{"compound": "carbon (C)", "space_group": "Fd-3m", "system": "defect pair of a substitutional beryllium impurity and a substitutional sulfur impurity (Be_C–S_C)", "method": "DFT-r2SCAN", "complex binding energy (positive means attraction) for Be_C^2- + S_C^2+ ⇌ (Be_C-S_C)^0 [eV]": 5.97, "complex binding energy (positive means attraction) for Be_C^2- + S_C^+ ⇌ (Be_C-S_C)^- [eV]": 3.50}
{"compound": "Na5BiSe4", "space_group": "Immm", "method": "r2SCAN+rVV10", "ΔE(VB1–VB2) [eV]": 0.28}
{"compound": "Na4ZrMo4O16", "space_group": "I4_1/a", "method": "DFT-r2SCAN", "ΔE(VB1–VB2) [eV]": 0.00}
{"compound": "Zr3SnB5", "space_group": "P-3m1", "method": "DFT-r2SCAN", "heat of formation [eV atom⁻¹]": -0.91}
{"compound": "Sc3AsTe3", "space_group": "P2_1/m", "method": "DFT-HSE06", "calculated energy gap [eV]": 0.00}
{"compound": "cubic Ge (110) deposited on cubic GaAs (110)", "method": "r2SCAN+rVV10", "work of separation [J m⁻²]": 2.10, "minimum film–substrate interatomic distance [angstrom]": 2.43, "interface dipole potential step [eV]": 0.14}
{"compound": "gamma′-vanadium pentoxide", "method": "DFT-r2SCAN", "self-trapping energy EST for electrons [eV]": 0.31, "electron polaron level below the CBM [eV]": 0.83}
{"compound": "dysprosium antimonide (DySb)", "space_group": "Fm-3m", "method": "r2SCAN with spin–orbit coupling", "remark": "The undoped crystal's own electrons and holes change the coefficient by 10 μV/K or more up to 10²¹ per cm³ at 300 K, up to 10²¹ at 600 K and up to 10²¹ at 900 K, and the second set's often at heavier doping and lower temperature too. Those values, of which some even have their sign reversed, hang on the overlap, and on giving electrons and holes the same relaxation time. r2SCAN can close a real gap. In the DFT code and without spin-orbit coupling, HSE06 gives these bands no gap", "undoped electrical conductivity over relaxation time at 300 K [×10¹⁸ per Ω m s]": 110, "undoped electrical conductivity over relaxation time at 600 K [×10¹⁸ per Ω m s]": 110, "undoped electrical conductivity over relaxation time at 900 K [×10¹⁸ per Ω m s]": 120}
{"compound": "SbB3O6", "space_group": "C2", "method": "DFT-r2SCAN", "remark": "signs depend on the cell's orientation", "d14 coefficient [pC/N]": 1.8, "d16 coefficient [pC/N]": -8.1, "d21 coefficient [pC/N]": 2.5, "d22 coefficient [pC/N]": -14.1, "d23 coefficient [pC/N]": -0.8, "d25 coefficient [pC/N]": 4.3}
{"compound": "CaZn3SeTe3", "space_group": "R3m", "method": "DFT (LDA)", "remark": "without LO-TO splitting", "highest-frequency Γ mode without LO–TO splitting [cm^-1]": 241}
{"compound": "InAlP2", "space_group": "I-42d", "system": "+3% biaxial strain in the (001) plane, other dimensions held", "method": "HISS+SOC", "wavenumber of the lowest-lying optical phonon at the Brillouin zone centre (negative if imaginary) [cm^-1]": 96.51}
{"compound": "Sc2AlSi2", "space_group": "C2/m", "method": "DFT-r2SCAN", "bulk resistivity times mean free path along the axis where the product is largest [×10⁻¹⁶ Ω m²]": 33.5}
{"compound": "Ba4Te3Se", "space_group": "Pmmm", "method": "r2SCAN+rVV10", "b-axis hole mass mh,b [m_0]": 0.61, "hole eff. mass (a direction) [m_0]": 0.72, "mh* along c [m_0]": 0.90}
{"compound": "Na2ZnGeO4", "space_group": "Pc", "method": "an optimally tuned hybrid with spin-orbit coupling", "calculated energy gap [eV]": 6.06}
{"compound": "CsAtF2", "space_group": "R-3m", "method": "DFT-r2SCAN", "ΔE_hull [meV per atom]": 4, "calculated density [g/cm³]": 4.66, "formation energy per atom including spin-orbit coupling [eV atom⁻¹]": -2.066}
{"compound": "ScZrAu2", "space_group": "Pm", "method": "DFT-r2SCAN", "CIE 1976 lightness": 77, "redness (a*)": 1, "CIELAB b*": 8, "C*ab": 8}
{"compound": "NaGaThCl6", "space_group": "P4_2nm", "method": "r2SCAN+rVV10", "ΔE(VB1–VB2) [eV]": 0.00}
{"compound": "Fe8Ir", "space_group": "I4/mmm", "method": "DFT-r2SCAN", "d ln M/d ln V": 0.59, "modulus of hydrostatic compression [GPa]": 186}
{"compound": "MgTl2SiTe4", "space_group": "I-42m", "system": "(100) surface, 16.7 Å film", "method": "TM", "E_vac − E_VBM [eV]": 5.49}
{"compound": "cubic spinel zinc gallate", "system": "negative charge carriers (e⁻)", "method": "PBEsol on HSE06 bands", "carrier drift mobility (300 K) [cm²/Vs]": 370, "μw (300 K) [cm²/Vs]": 54, "diffusivity at 300 K [cm²/s]": 9.6, "momentum relaxation time at 300 K [fs]": 61, "acoustic-mode share of the electrical resistance to the nearest 5 per cent": 0.00, "m*_cond(300 K) [m_0]": 0.28}
{"compound": "beta-tungsten", "experiment": "volume = 16.42 Å³/atom (diffraction)", "method": "revTPSS", "V/N [Å3/atom]": 15.7}
{"compound": "TaMnTe4", "space_group": "P2/m", "method": "vdW-DF-cx", "net magnetic moment μ [μ_B/atom]": 0.62}
{"compound": "Mg3ZnGa3", "space_group": "C2/m", "method": "DFT-r2SCAN", "heat of formation [eV atom⁻¹]": -0.14}
{"compound": "Fe3CoPdMn", "space_group": "P3m1", "system": "under 5 GPa pressure", "method": "DFT (LDA)", "DOS near EF (about ±0.2 eV) [states/eV per atom]": 1.397, "spin polarisation of the electronic states near the Fermi level [%]": -15.62, "maximum local spin moment [μB]": 2.927}